- Tl2ZnGeTe4 in I-42m: r2SCAN+rVV10 formation energy -0.33 eV/atom
- NiCuZn in Pmm2: DFT-r2SCAN volume 11.6 Å³/atom
- TiNiSb in F-43m: AM05 density of states within about 0.2 eV of the Fermi level 1.211 states/eV per atom, mean Fermi velocity 2.348 10⁵ m/s
- Ga2AlN3 in P63mc: optB88-vdW (remark: doubtful: it includes the strain energy of another functional's geometry) energy relative to the P3m1 order with 17% unlike pairs -0.075 meV/atom
- ZrSn2O6 in P42/mnm: DFT-r2SCAN formation energy -2.45 eV/atom
- AgMn2InTe4 in I-42m: r2SCAN+rVV10 magnetic moment 0.00 μB/atom
- MgPb2SSe2 in P-3m1: DFT-PBE (remark: doubtful) static dielectric constant 73.4
- PbFCl-type PrOCl in P4/nmm: the free ion's multiplets free f ion's effective moment at 300 K 3.6 μB
- Rb2Ni3S4 in Fmmm, temperature: 600, doping: 21: scattering in proportion to the density of states in r2SCAN with spin-orbit coupling Seebeck coefficient with 10²¹ electrons per cm³ at 600 K, with scattering in proportion to the density of states -115 μV/K, Seebeck coefficient with 10²¹ holes per cm³ at 600 K, with scattering in proportion to the density of states 127 μV/K
- BaPbW2O8 in P2: DFT-r2SCAN formation energy -2.42 eV/atom
- UMnB4 in Pbam: DFT-r2SCAN density 9.43 g/cm³, energy above competing phases 11 meV/atom, cohesive energy 6.13 eV/atom, states at Fermi level 0.44 per eV per atom
- SrCaOsH6 in F-43m: DFT-PBEsol static dielectric constant 11.3
- Ca2Co3NiB4 in C222: DFT-r2SCAN computed band gap 0.00 eV
- Lu2RhIr in Fm-3m: isotropic Eliashberg theory in r2SCAN superconducting temperature by isotropic Eliashberg theory in r2SCAN 0.0 K
- CaO, at 16 GPa: PET-OMAD-S (machine-learned potential) (remark: without LO-TO splitting) highest zone-center phonon 351 cm-1 [experiment: CaO (Fm-3m) at ambient pressure: highest zone-centre phonon 295 cm⁻¹ (infrared dielectric response)]
- TlBS3 in P21/c: r2SCAN+rVV10 formation energy -0.46 eV/atom
- Ti2CN in P4/mmm, Sn substituting for Ti (next to 4 C and 2 N), 1 in 16: MACE-MPA-0 (machine-learned potential) substitution energy 5.91 eV
- Sr2SiO4 in Pnma: DFT-r2SCAN density 3.96 g/cm³, cohesive energy 6.05 eV/atom [experiment: density 4.5 g/cm³ (orthorhombic, 298 K)]
- ScAuSi in P-6m2: r2SCAN+rVV10 density 8.54 g/cm³, energy above competing phases -59 meV/atom, cohesive energy 5.09 eV/atom, states at Fermi level 0.12 per eV per atom
- YRhAs in P-62m: DFT-r2SCAN magnetic moment 0.00 μB/atom
- Th5Ge3 in P63/mcm: r2SCAN, from the Fermi surface mean plasma frequency 2.88 eV
- rock-salt SrTe in Fm-3m, -0.8% biaxial strain in the (001) plane: DFT-PBEsol hole mass (harmonic mean over directions) 0.320 m_e, energy relative to the unstrained cell 1.482 meV/atom, mean in-plane stress, positive in tension -0.794 GPa
- ordered SnS0.75Se1.25 in Pm, 2D sheet, 2 layers: HSE03 computed smallest direct gap 1.360 eV
- In2AlGaSe2Te2 in Pm, 2D sheet, 1 layer: r2SCAN+D3(BJ) electron effective mass 0.22 m_e